Computed values

Task: estimate the GW (G0W0 from PBE) result for CdZnF$_{4}$ (Cmmm, No. 65).
Answer: calculated band gap 6.0 eV

Task: estimate the DFT-LDA result for BAlN2 (P-4m2).
Answer: calculated band gap 3.0 eV

Task: estimate the r²SCAN result for CuPt-ordered InGaAs$_{2}$ (R3m, No. 160) (remark: doubtful: the gap is so narrow that the bands may be crossed or inverted).
Answer: calculated band gap 0.1 eV
Experiment gives Ga0.5In0.5As (alloy, F-43m) a band gap of 0.81 eV.

Q: What does rSCAN give for 4H-tin(IV) sulfide?
A: The calculated band gap is 1.3 eV.
Measurements on it find a band gap of 2.22 eV (4-layer polytype, optical absorption).

Task: estimate the GW (G0W0 from PBE) result for Sc$_{3}$AlN$_{4}$ (P3m1, No. 156) (in the Ga$_{3}$AlN$_{4}$ lattice).
Answer: calculated band gap 4.3 eV

Task: estimate the HSE03 result for AgZnP (F-43m, No. 216).
Answer: calculated band gap 0.0 eV

Task: estimate the revTPSS result for WSiC2 (P3m1) (on the lattice of WAlC2).
Answer: calculated band gap 0.0 eV

Q: What does HSE give for NaSiH3 (R3m)?
A: The calculated band gap is 3.5 eV.

Q: What does HSE06@PBE give for the (11-20) ZnGaPS surface (R3m, No. 160) (7.6-Å-thick slab)?
A: The calculated band gap is 2.9 eV.

Task: estimate the HSE result for NaRhZn$_{2}$P (P4/nmm, No. 129).
Answer: calculated band gap 0.0 eV

Q: What does HSE give for NaLiAs$_{2}$ (P2$_{1}$/c, No. 14)?
A: The calculated band gap is 1.1 eV.

Task: estimate the GGA-PBEsol result for Ra$_{3}$Mg$_{2}$Hg (P-3m1, No. 164).
Answer: calculated band gap 0.0 eV

Q: What does DD-r2SCANH with spin-orbit coupling give for BaHCl (P4/nmm)?
A: The calculated band gap is 5.5 eV.

Task: estimate the GW (G0W0 from PBEsol) result for 2H-zinc(II) sulfide.
Answer: calculated band gap 3.4 eV
Experimentally, it has a band gap of 3.91 eV (2H, 2 K, gap at Gamma).

Task: estimate the HSE06@PBE result for zircon-type hafnium orthosilicate (at p = 3 GPa).
Answer: calculated band gap 7.5 eV
In the lab, HfSiO4 (amorphous) at ambient pressure shows a band gap of 6.0 eV.

Q: What does HSE give for DyBiOS$_{2}$ (P4/nmm, No. 129) (remark: 4f levels left out)?
A: The calculated band gap is 1.1 eV.

Task: estimate the DD-r2SCANH with spin-orbit coupling result for Ac2ThO4Te (P4/mmm).
Answer: calculated band gap 3.3 eV

Task: estimate the GGA-PBEsol result for CoNi$_{3}$Al$_{4}$ (Im-3m, No. 229).
Answer: calculated band gap 0.0 eV

Task: estimate the PBEsol0 result for double perovskite barium magnesium tungstate (Fm-3m, No. 225).
Answer: calculated band gap 5.0 eV

Task: estimate the r2SCANh result for Re$_{3}$SnAs$_{6}$ (Cmce, No. 64).
Answer: calculated band gap 1.4 eV

Q: What does HSE give for RbZn2AsTe (P3m1)?
A: The calculated band gap is 1.3 eV.

Q: What does GGA-PBEsol give for LaZn (Pm-3m) (-0.5% biaxial strain in the (110) plane)?
A: The calculated band gap is 0.0 eV.
Experimentally, unstrained LaZn (B2, Pm-3m) has a band gap of 0 eV (a metal, no gap).

Q: What does HSE give for BaUO$_{2}$F$_{4}$ (I-4, No. 82)?
A: The calculated band gap is 5.0 eV.

Task: estimate the DD-r2SCANH with spin-orbit coupling result for Rb$_{2}$CuAgC$_{4}$ (I4/mmm, No. 139).
Answer: calculated band gap 4.4 eV

Task: estimate the r²SCAN result for Ta$_{3}$SnH$_{2}$ (P4$_{2}$/mmc, No. 131).
Answer: calculated band gap 0.0 eV

Q: What does DFT-LDA give for cadmium(II) sulfide (CdS) (P6$_{3}$mc, No. 186) (in the CdSe lattice)?
A: The calculated band gap is 0.6 eV.
Experiment gives unstrained CdS (P63mc) a band gap of 2.42 eV (bulk).

Task: estimate the HSE result for CaCd$_{2}$Sb$_{2}$ (P-3m1, No. 164) (remark: doubtful: the step to a band edge, which was taken from another method's bands, may not hold here).
Answer: calculated band gap 0.7 eV

Task: estimate the GGA-PBE result for Lu$_{4}$ON$_{3}$ (Pm-3m, No. 221).
Answer: calculated band gap 0.0 eV

Task: estimate the r2SCAN+rVV10 result for Zr2CH2 (P-3m1).
Answer: calculated band gap 0.0 eV

Task: estimate the r²SCAN result for MgNiGa (Imma, No. 74).
Answer: calculated band gap 0.0 eV

Task: estimate the r2SCAN+rVV10 result for Cs$_{2}$SbAs$_{2}$ (C2/m, No. 12).
Answer: calculated band gap 0.9 eV

Q: What does HSE give for Li2InGaO4 (I-4)?
A: The calculated band gap is 3.9 eV.